Simulation summary

tantalum digermanide (TaGe2) (space group P4/nmm) / PBEsol / cell volume per atom: 17 Å³ per atom [expt.: TaGe2 (P6222): volume = 15.79 Å³/atom (diffraction)]
C16H12I2MnN8 (space group C2/c) / r²SCAN+rVV10 / cell volume per atom: 12 Å³ per atom
CsLiWO4 (space group I-4) / LDA / cell volume per atom: 18 Å³ per atom
monoclinic nitrogen dioxide (space group P2_1/c), at 2 GPa / r²SCAN+D3(BJ) / cell volume per atom: 11 Å³ per atom [expt.: NO2 (P21/c) at ambient pressure: volume = 13.54 Å³/atom (228 K, diffraction)]
Sc6Mn2Zn (space group Immm) / r2SCAN / cell volume per atom: 21 Å³ per atom
silver cadmium indium selenide (AgCd2InSe4) (space group Fmm2) / PBEsol / cell volume per atom: 28 Å³ per atom
Ba6RhAu2In intermetallic (space group R3) / r2SCAN / cell volume per atom: 43 Å³ per atom
titanium vanadium nitride (TiVN2) (space group C2/m), +0.75% uniaxial strain along [001] / r2SCAN / cell volume per atom: 9 Å³ per atom
Cd4SSe2Te (space group R3m), -1% biaxial strain in the (10-10) plane / HSE06 / cell volume per atom: 29 Å³ per atom
Ba4Fe2S4I5 (space group I4/m) / r2SCAN / cell volume per atom: 33 Å³ per atom [expt.: volume = 32.34 Å³/atom (153 K, diffraction)]
magnesium molybdenum nitride (Mg3MoN4) (space group Pmn2_1) / PBEsol / cell volume per atom: 13 Å³ per atom
TiCu5 (space group F-43m), +1.5% uniaxial strain along [110] / HSE06 / cell volume per atom: 13 Å³ per atom
Mg6NPSb2 (space group Fm-3m) / r²SCAN+rVV10 / cell volume per atom: 19 Å³ per atom
Mg4In4Al intermetallic (space group Cm) / PBEsol / cell volume per atom: 22 Å³ per atom
potassium cerium indium selenide (K3Ce3InSe8) (space group R-3m) / r²SCAN+rVV10 / cell volume per atom: 32 Å³ per atom
magnesium tin nitride (MgSnN2) (space group R-3m) / SevenNet-0 (machine-learned potential) / cell volume per atom: 12 Å³ per atom